First-principles data

crystal	space group	system	theory	remark	result	experiment
Pt-Cu compound Pt₄Cu₃	R3	-	SevenNet-0 (machine-learned potential)	-	elastic constant C44 33.22 GPa; Poisson's ratio ν_H in the Hill approximation 0.402; longitudinal wave velocity of the polycrystalline aggregate 3.802 km/s; polycrystalline transverse sound velocity 1.541 km/s; θ_D from elastic constants 214.8 K	-
Pb₅SnSe₃Te₃	Cm	neutral Sn antisite on the Te site (Sn_Te) (site 1 of 3), pure-element reservoirs, 36-atom supercell	MACE-MPA-0 (machine-learned potential)	-	defect formation enthalpy ΔH_f 1.58 eV	-
lanthanum zinc oxide (La₂Zn₂O₅)	Pnma	-	the study of doping limits (r2SCAN, against HSE06's band edges)	-	E_CBM − E_pin for n-type doping 1.06 eV; lowest Fermi level attainable by p-type doping, referenced to the VBM 0.06 eV	-
monoclinic Y₂O₃	C2/m	Mg substitutional on Y (Mg_Y), 4i site at (0.47, 0, 0.19)	HSE06	further charges may be stable	transition level (−/+) above E_v 0.68 eV; transition level (−/+) below E_c 4.93 eV	-
chalcopyrite AgAlS₂	-	-	rev-vdW-DF2	-	V/N 21.2 Å³ per atom	volume 20.80 Å³/atom (diffraction)
Si₂CSn	Fmm2	-	BEEF-vdW	-	V/N 19.1 Å³ per atom	-
nickel aluminum arsenide (Ni₈AlAs₂)	Immm	-	r2SCAN	-	formation energy from the elements -0.27 eV/atom	-
cerium tantalum oxide (CeTa₂O₆)	P4/mmm	-	r2SCAN	the magnetic order is undecided	maximum local moment m_max 1.14 μ_B; saturation magnetic polarisation J_s 0.11 T; unsigned degree of spin polarisation at E_F 50 %; E(lowest non-FM order) − E(FM) 4 meV per magnetic atom	-
MgCd₃(CO₃)₄	R3̄	-	r2SCAN	-	m*_DOS (electrons) 0.86 m₀; effective density of states in the conduction band at 300 K 2e+19 cm⁻³; energy of the next conduction band above the lowest one 0.19 eV; m_h* 3.6 m₀; hole density-of-states effective mass 12 m₀; effective density of states for holes at T = 300 K 1e+21 cm⁻³	-
Fe-Pd-Zn compound Fe₄Pd₁₅Zn	P4/mmm	-	r2SCAN	-	Fe 3d PDOS at E_F (states/eV/Fe atom) 0.35; Pd 4d PDOS at E_F (states/eV/Pd atom) 0.58; Zn 3d PDOS at E_F (states/eV/Zn atom) 0.012	-
C₁₀H₁₂FeN₆O₂PdS₄ (011) surface	P1̄	terminated by C over H, from the bulk band edges	HSE06	-	E_vac − E_VBM 5.40 eV	-
Y3Pd2Ge3	Cmcm	-	r2SCAN	-	occupation n_4p per Ge atom 3.1; occupied Ge 4p band centre relative to E_F -2.78 eV	-
CaEuAsCl	R3m	-	HSE06	-	calculated E_g (direct) 1.43 eV	-
Sc-Ag-In compound Sc₂Ag₄In₃	P3̄m1	-	r2SCAN	-	D(E_F) 0.40 per eV per atom	-
Sc-Mg-Pd compound ScMg₅Pd₂	Immm	-	r2SCAN	-	D(E_F) 0.50 per eV per atom	-
La₂Pt₂CuAuZn₄	P4̄m2	under uniaxial strain of +2.25% in the [110] direction, other dimensions fixed	PBEsol	-	calculated band gap E_g 0.00 eV	-